Simulation summary

| crystal | symmetry | case | theory | remark | calculated E<sub>gap</sub> [eV] | observed |
|---|---|---|---|---|---|---|
| LiCeGe | #194 | - | HISS | - | 0.00 | - |
| Ag2HgGeS4 | I-42m | -1% biaxial strain in the (001) plane | GLLB-SC | - | 1.12 | - |
| CuZnZr | #187 | - | HSE06 hybrid DFT | - | 0.00 | - |
| calcium titanium phosphate | #148 | - | HSE06 hybrid DFT | - | 4.64 | - |
| Ca2LaNbO6 | I4/m | - | HSE06 hybrid DFT | - | 4.53 | - |
| Tb3GaO6 | Cmc21 | - | r2SCANh | 4f levels left out | 5.19 | - |
| P<sub>2</sub>ON<sub>2</sub>F<sub>2</sub> | #43 | - | r2SCAN meta-GGA | - | 5.72 | - |
| β-tin monosulfide | #63 | - | HSE06 hybrid DFT | - | 0.56 | SnS (orthorhombic, Pnma): band gap 1.08 eV (single crystal, 300 K, indirect, optical absorption) |
| TiPbO<sub>4</sub> | #14 | - | r2SCAN+rVV10 | - | 1.38 | - |
| MgAu<sub>2</sub>SiS<sub>4</sub> | #31 | - | DD-PBE0+SOC | - | 2.84 | - |
| γ-Sr<sub>2</sub>GeSe<sub>4</sub> | - | - | r2SCAN+rVV10 | - | 2.12 | band gap 2.0 eV (optical) |
| C<sub>21</sub>H<sub>14</sub>N<sub>2</sub>O | #4 | - | HSE06 hybrid DFT | - | 3.21 | - |
| MoAg<sub>6</sub>F<sub>12</sub> | #148 | - | r2SCAN meta-GGA | - | 0.00 | - |
| CuCaGe | #187 | - | WC | - | 0.00 | - |
| nickel fluoride | #205 | on the lattice of PdF2 | evGW0@r2SCAN | - | 6.45 | unstrained NiF2 (P42/mnm): band gap 9.0 eV |
| LuAlO3 | R3c | - | WC | - | 5.15 | - |
| ScCo5 | F-43m | - | r2SCAN meta-GGA | - | 0.00 | - |
| Sn<sub>2</sub>AuCu<sub>5</sub> | #38 | -0.75% biaxial strain in the (001) plane | r2SCAN meta-GGA | - | 0.00 | - |
| Sc<sub>2</sub>CaSe<sub>4</sub> | #10 | - | HSE06 with spin-orbit coupling | - | 1.41 | - |
| ReAcPO | #129 | - | HSE06 hybrid DFT | - | 0.00 | - |
| Pt7Co | Fm-3m | - | HSE06 hybrid DFT | - | 0.00 | - |
| Bi<sub>2</sub>Ba<sub>4</sub>O | #107 | - | r2SCAN+rVV10 | - | 0.86 | - |
| ordered Cs<sub>1.5</sub>Rb<sub>0.5</sub>KBi | #156 | - | HSE12s | - | 0.38 | - |
| C27H26O5S | P1 | - | r2SCAN+rVV10 | - | 3.78 | - |
| MnNiSeS | Pmm2 | +2% uniaxial strain along [010], other dimensions held | rev-vdW-DF2 | - | 0.00 | - |
| Ga<sub>2</sub>Al<sub>3</sub>ZnCa<sub>3</sub> | #189 | on the lattice of Ca3ZnAl3Sn2 | HSEsol | - | 0.00 | - |
| NiLi<sub>2</sub>KO<sub>2</sub> | #139 | - | HSE06 hybrid DFT | doubtful | 3.42 | - |
| NbSe3 | P21/m | - | r2SCAN+D3(BJ) | - | 0.00 | - |
| Ti2NbN3 | Immm | - | r2SCAN meta-GGA | - | 0.00 | - |
| NiBaPF | #129 | -0.8% biaxial strain in the (001) plane | HISS | - | 0.00 | - |
| TaCsOBrCl<sub>3</sub> | #1 | - | DD-r2SCANH | - | 5.23 | - |
| Sn<sub>2</sub>PuNaCl<sub>8</sub> | #2 | - | HSE06 hybrid DFT | - | 3.30 | - |